Computed values

HSE06 gives BaSrTi2O6 [P4/mmm] a calculated band gap of 3.30 eV. Measurements on BaSrTi2O6 (alloy, Pm-3m) find a band gap of 3.46 eV (film, optical absorption edge).
r2SCAN+rVV10 with HSE06 band edges gives a vacancy on the Ti sublattice (VTi) in copper indium titanium telluride Cu$_3$InTiTe$_4$ [P2$_1$/m] (remark: further charges may be stable; By its imaginary polar vibration the perfect crystal would distort at 0 K, and these numbers are for the undistorted form) a zero phonon line (electron capture at charge 0) of 0.59 eV, a relaxation energy (electron capture at charge 0) of 0.38 eV, a mean phonon energy (electron capture at charge 0) of 9 meV, a lower bound on the Huang Rhys factor (electron capture at charge 0) of 41.4 and a classical barrier to nonradiative capture (electron capture at charge 0) of 0.03 eV.
r2SCAN+rVV10 gives amorphous GePTeSe (atomic ratio Ge:P:Te:Se = 42:8:19:31) (remark: a learned potential made the glass; its conductivities tend to be high) a Cahill-Pohl minimum thermal conductivity at 300 K of 0.33 W/(m K), a Cahill-Pohl minimum thermal conductivity at high temperature of 0.34 W/(m K), a longitudinal speed of sound of 2.68 km/s and a transverse speed of sound of 1.47 km/s.
r²SCAN predicts that Cu substituting for Rh in Mg3Rh3In [R-3m] (1 in 12) has a density of states within about 0.4 eV of the Fermi level of 0.273 states/eV per atom.
HSE06 gives the La–La complex (LaZr–LaZr) in baddeleyite (zirconium dioxide) (remark: the host may rearrange around La_Zr–La_Zr(+2)) a metastable transition level above valence band (+2/+1) of 0.40 eV and a metastable transition level below conduction band (+2/+1) of 4.80 eV.
r2SCAN + spin-orbit coupling gives the lithium platinum hydride Li$_2$PtH$_2$ [Immm] (remark: The undoped crystal's own electrons and holes change the coefficient by 10 μV/K or more up to 10²¹ per cm³ at 300 K, up to 10²¹ at 600 K and up to 10²¹ at 900 K, and the second set's often at heavier doping and lower temperature too. Those values hang on the overlap, and on giving electrons and holes the same relaxation time. r2SCAN can close a real gap. HSE06 gives these bands no gap) a undoped Seebeck coefficient (c, 300 K) of -6 μV/K, a undoped Seebeck coefficient (c, 600 K) of -8 μV/K and a undoped Seebeck coefficient (c, 900 K) of -12 μV/K.
r2SCAN + spin-orbit coupling gives holes in Ba2LaAg5S6 [C2/m] a Seebeck coefficient at 300 K (doping 1e+18 per cm³) of 529 μV/K, a Seebeck coefficient at 300 K (doping 1e+19 per cm³) of 333 μV/K, a Seebeck coefficient at 300 K (doping 1e+20 per cm³) of 156 μV/K and a Seebeck coefficient at 300 K (doping 1e+21 per cm³) of 47 μV/K.
r²SCAN gives the scandium aluminum chromium sulfide ScAlCr$_2$S$_6$ [R3] an energy above hull of 68 meV/atom, a cohesive energy of 4.56 eV/atom and a density of 3.38 g/cm³.
r²SCAN predicts that MgScO(BO3) [Pnma] has a hole mass (along c) of 2.4 m_e, a hole mass (along b) of 3.2 m_e and a hole mass (along a) of 16 m_e.
r2SCAN+rVV10 gives the niobium vanadium telluride NbV$_3$Te$_8$ [Cm] an elastic constant (C11) of 74.4 GPa, an elastic constant (C12) of 31.5 GPa, an elastic constant (C13) of 14.8 GPa, an elastic constant (C22) of 71.0 GPa, an elastic constant (C23) of 11.5 GPa and an elastic constant (C33) of 36.0 GPa.
r²SCAN gives Y$_2$Co$_2$GeSiC [Cm] a mean Bader charge (Y) of 1.71 e, a mean Bader charge (Co) of -0.26 e, a mean Bader charge (Ge) of -0.90 e, a mean Bader charge (Si) of -0.63 e and a mean Bader charge (C) of -1.38 e.
BLYP gives Zr4PdAu [I422] a formation energy of -0.43 eV per atom.
r2SCAN+U+rVV10 gives the manganese chromium oxide Mn$_5$CrO$_{12}$ [C2/m] (remark: without LO-TO splitting) a highest zone-center phonon frequency of 650 cm⁻¹.
GGA-PBEsol gives InSnBi [F-43m] (on the lattice of AgSnBi) a mean distance to the nearest neighbour of 2.957 Å and a mean distance from the In site to its 8 nearest neighbours of 2.957 Å.
r²SCAN gives intermetallic Sc$_2$Cu$_3$Ga$_4$ [Cmce] a unscreened plasma energy of free electrons of 3.81 eV, a least unscreened plasma energy over polarisations of 3.37 eV, a lowest plasmon of 14.48 eV, a plasmonic quality −ε1/ε2 at 633 nm of 0.50, a sunlight absorbed by an opaque piece of 37 % and a daylight through a 10 nm film of 31 %.
r2SCAN+rVV10 gives C15H9Br3N2O4S [P-1] an electron density of states mass of 7.5 m_e, an effective density of conduction states at 300 K of 5.1e+20 per cm³, a distance to the next conduction band of 0.20 eV, a hole mass of 5.2 m_e, a hole density of states mass of 7.3 m_e and an effective density of valence states at 300 K of 5e+20 per cm³.
r2SCAN+rVV10 predicts that AgCmTe$_2$ [P$\bar{4}$2$_1$m] has an energy above hull of 12 meV/atom, a cohesive energy of 4.07 eV/atom, a density of 8.34 g/cm³, a net moment of 0.00 μB per formula unit and a formation energy with spin-orbit coupling of -0.973 eV/atom.
HSE06 predicts that the silver platinum rhodium oxide AgPtRhO$_4$ [Imma] has a calculated least direct gap of 2.38 eV, a calculated band gap with spin-orbit coupling of 2.30 eV and a calculated least direct gap with spin-orbit coupling of 2.44 eV.
Boltzmann equation in r2SCAN gives Tm$_2$TeO$_6$ [P4$_2$/mnm] a share of the lattice thermal conductivity that is tunnelling between modes at 300 K by the Boltzmann equation in r2SCAN of 2.72 %, a mean width of the phonons, as a share of their frequency, at 300 K by the Boltzmann equation in r2SCAN of 1.49 %, a mean lattice thermal conductivity at 300 K by the Boltzmann equation in r2SCAN of 11.88 W/(m K) and a mean lattice thermal conductivity in r2SCAN at 300 K in grains of 50 nm of 5.7 W/(m K).
r2SCAN with HSE06 band edges predicts that F on O's site in LiNbO2 [R3m] (site 3a at 0 0 0.42, in the growth that favours it most) (remark: further charges may be stable) has a formation energy with Fermi level in mid gap of 2.24 eV.
r²SCAN gives ZnGa$_2$Se$_4$ (zinc gallium selenide) [P$\bar{4}$2m] (at 300 K) a lattice thermal conductivity (a) of 11 W/(m K), a lattice thermal conductivity (b) of 11 W/(m K) and a lattice thermal conductivity (c) of 8.2 W/(m K).
time-dependent r2SCAN gives the strontium manganese molybdenum oxide Sr$_2$MnMoO$_6$ [I4/mmm] a main peak of electron energy loss by TDDFT of 30.5 eV.
HSE06 gives N on O's site in CsOH [Pnma] a transition level above valence band (+1/0) of 1.35 eV, a transition level below conduction band (+1/0) of 4.07 eV, a transition level above valence band (0/-1) of 3.45 eV and a transition level below conduction band (0/-1) of 1.97 eV.
r²SCAN gives intermetallic Mg$_2$Al [Cmcm] a mean Bader charge (Mg) of 1.34 e and a mean Bader charge (Al) of -2.69 e.
r²SCAN gives Ba$_2$PF [P4/nmm] a density of 4.67 g/cm³, an energy above competing phases of 169 meV/atom and a cohesive energy of 4.26 eV/atom.
r²SCAN predicts that intermetallic CaPdAl$_6$ [P4/mmm] has a lowest optical phonon at the zone centre (negative if imaginary) of 106.2 cm⁻¹.
r2SCAN+rVV10 predicts that MoNi3 [P63/mmc] has a density of states within about 0.2 eV of the Fermi level of 0.957 states/eV per atom.
r2SCAN+U predicts that the lanthanum nickel cobalt oxide La$_4$NiCo$_3$O$_{12}$ [P$\bar{1}$] has an effective density of valence states at 300 K of 1.5e+19 per cm³, a distance to the next valence band of its spin of 0.09 eV and a distance to the valence top of the other spin of 0.42 eV.
r2SCAN+rVV10 gives CsGdTeS [P-6m2] an energy above hull of 33 meV/atom, a cohesive energy of 4.52 eV/atom, a density of 5.51 g/cm³ and a formation energy with spin-orbit coupling of -1.857 eV/atom.
r2SCAN + spin-orbit coupling predicts that electrons in magnesium aluminum tantalum nitride Mg$_2$AlTaN$_4$ [Pmn2$_1$] has a highest power factor over relaxation time (300 K) of 5.1 ×10¹⁰ W/(m K² s), a highest power factor over relaxation time (600 K) of 16 ×10¹⁰ W/(m K² s) and a highest power factor over relaxation time (900 K) of 27 ×10¹⁰ W/(m K² s).
r2SCAN+rVV10 shifted to the HSE06 gap predicts that orthorhombic AlNaCs2Sb2 [No. 72] has a calculated onset above band gap of 0.21 eV, an onset of direct absorption at 10 per μm of 2.44 eV, a direct absorption at 589 nm of 3.2 per μm and an efficiency of an ideal solar cell 0.5 μm thick by direct absorption of 20.4 %.
r²SCAN gives a-SiO$_2$/largely crystalline HfO$_2$ with a layer of (Be,Ra)O$_x$, Be:Ra = 50:50 (remark: a learned potential made the glass) a threshold shift of -0.628 V, an added thickness of 2.416 Å and an energy per cation from its crystalline oxide of -0.637 eV.